Computed values

Ca2Sr in P-3m1, No. 164 was studied in r²SCAN, where its visible transmittance T_vis at a film thickness of 10 nm equals 64 %, its width of the hyperbolic frequency range equals 0.00 eV and its average interband dielectric loss factor ε″ over the 800–2500 nm band equals 25.
Within mBEEF, MgPb2SSe2 in Imm2, No. 44 is found to have a CBM effective mass of 0.26 m_0.
Pt2PdAs in Cmcm, No. 63 was studied in r²SCAN, where its average QTAIM charge of Pd equals 0.05 e, its average QTAIM charge of Pt equals -0.26 e and its average QTAIM charge of As equals 0.46 e.
Within HSE06, the O 1s core level of corundum-type Ta2Mg4O9 in P-3c1, No. 165 is found to have a BE relative to the VBM of 526.48 eV.
Within r2SCAN+rVV10, Pm-3n W(111) on Fm-3m Mg2Sn(111) (remark: this method failed a lab check: work of separation) is found to have an ideal work of separation of 2.79 J m-2.
Within r²SCAN, LaCoRuP2 in I-4m2 is found to have a ħω_p of 3.81 eV, an RMS Fermi velocity of 5.02 ×10⁵ m/s, a ρλ of 17.7 ×10⁻¹⁶ Ω m², a lowest Drude plasma frequency of 3.68 eV, a maximum plasma frequency of 4.04 eV and a ρ0λ along the best axis of 14.3 ×10⁻¹⁶ Ω m².
a ThCr2Si2-type Co2ScSi2(001) slab (terminated by Sc over Si) was studied in r²SCAN, where its vacuum work function equals 3.1 eV.
Ba2Si3O8 in P21/c was studied in r²SCAN, where its εs equals 8. In experiments on it, the static permittivity is 8.2 (polycrystal, 98.6% dense, Hakki-Coleman resonator).
Ir2TiZr in P4/mmm, No. 123 was studied in r²SCAN, where its mean atoms-in-molecules (AIM) basin volume for Zr equals 13.3 Å^3, its mean atoms-in-molecules (AIM) basin volume for Ti equals 8.4 Å^3 and its mean atoms-in-molecules (AIM) basin volume for Ir equals 21.5 Å^3.
Within r²SCAN, PtNi3Y2As4 in P-4m2, No. 115 is found to have a real part ε1 of the complex permittivity for 633 nm light of 0.64 and an ε″(633 nm) of 17.
Within r2SCAN+rVV10 shifted to the HSE06 gap, alpha-SnS in Pnma, No. 62 is found to have a computed absorption onset relative to the band gap of 0.38 eV, a direct-transition absorption onset at α = 10 × 10⁴ cm⁻¹ of 2.10 eV, a linear absorption coefficient (direct transitions, 589 nm) of 10 per μm and a limiting efficiency of a 0.5-micrometre-thick solar cell based on the direct absorption spectrum of 21.5 %.
Within PBEsol, Ga4ZnNi in P4/mmm, No. 123 is found to have a ΔEf of -0.1 eV per atom.
SnAg4Te5 in I4/m, No. 87 was studied in r2SCAN+rVV10, where its interband imaginary permittivity ε″ at 3 eV equals 12 and its interband imaginary permittivity ε″ at 5 eV equals 6.1.
Within r2SCAN+rVV10 with HSE06 band edges, Na on Hg's site in Na4HgP2 in R-3m (in the growth that favours it most) (remark: further charges may be stable) is found to have a midgap formation energy of 1.21 eV.
CaGe7N10 in Pc, No. 7 was studied in r2SCAN + SOC, where its hole-band spin splitting equals 0.00 meV and its spin-orbit-induced spin splitting in the conduction band equals 0.00 meV.
Within r2SCAN + SOC, mobile holes (h⁺) in CuAgSr2Se2F2 in P-4m2, No. 115 is found to have a Seebeck coefficient α for a doping density of 1e+18/cm³ at 900 K of 733 μV K⁻¹, a Seebeck coefficient α for a doping density of 1e+19/cm³ at 900 K of 535 μV K⁻¹, a Seebeck coefficient α for a doping density of 1e+20/cm³ at 900 K of 338 μV K⁻¹ and a Seebeck coefficient α for a doping density of 1e+21/cm³ at 900 K of 149 μV K⁻¹.
Within r2SCAN+rVV10, GdRbSe2 in R-3m, No. 166 (at a temperature of 600 K) is found to have a lattice thermal conductivity along the a axis of 1.9 W/(m·K), a κL along b of 1.9 W/(m·K) and a c-axis phonon thermal conductivity kph of 1.1 W/(m·K).
Within rVV10, YLiCl4 in C2/m, No. 12 (under uniaxial strain of -1% in the [010] direction) is found to have a lowest q = 0 optical phonon frequency ν_opt (minus sign if imaginary) of 67.24 cm^-1.
Within r²SCAN, Zr3IrGa5 in P-62m is found to have a single-crystal elastic constant C11 of 219 GPa, a single-crystal elastic constant C12 of 85.2 GPa, a single-crystal elastic constant C13 of 101 GPa, a single-crystal elastic constant C33 of 232 GPa and a single-crystal elastic constant C44 of 108 GPa.
Fe7MnCa2Sr6O24 in Cmm2, No. 35 was studied in r2SCAN+U, where its mean atoms-in-molecules (AIM) basin volume for Sr equals 14.9 Å^3, its mean atoms-in-molecules (AIM) basin volume for Ca equals 11.9 Å^3, its mean atoms-in-molecules (AIM) basin volume for Mn equals 6.6 Å^3, its mean atoms-in-molecules (AIM) basin volume for Fe equals 6.6 Å^3 and its mean atoms-in-molecules (AIM) basin volume for O equals 11.8 Å^3.
Within r²SCAN, a Dy3Sm2Ge4(100) slab in P21/c, No. 14 is found to have a γ_surf of 1.1 J m-2.
Within r²SCAN, MgCd3Se4 in P-43m is found to have a density of 4.979 g/cc, a nearest-neighbor distance averaged over all atoms of 2.607 Å, a cell parameter a of 6.091 Å and an average distance from the Se site to its 4 nearest neighbors of 2.638 Å.
Within r2SCAN with HSE06 band edges, Hf replacing La (Hf_{La}) in La2Se3O9 in Pnma, No. 62 (at the defect's most favorable μ limit) is found to have an E_f(q = +2, EF = E_VBM) of -0.13 eV, an E_f(q = +1, EF = E_VBM) of -0.48 eV, an E_f(q = 0, EF = E_VBM) of 2.77 eV, an E_f(q = -1, EF = E_VBM) of 5.39 eV, an E_f(q = -2, EF = E_VBM) of 9.36 eV and an E_f(q = -3, EF = E_VBM) of 13.06 eV.
CaBiCr2O6 in Pmn21 was studied in r2SCAN+U, where its Cr spin moment magnitude (with SOC) equals 2.24 Bohr magnetons and its total spin mag. moment incl. SO coupling equals 4.99 μB per formula unit.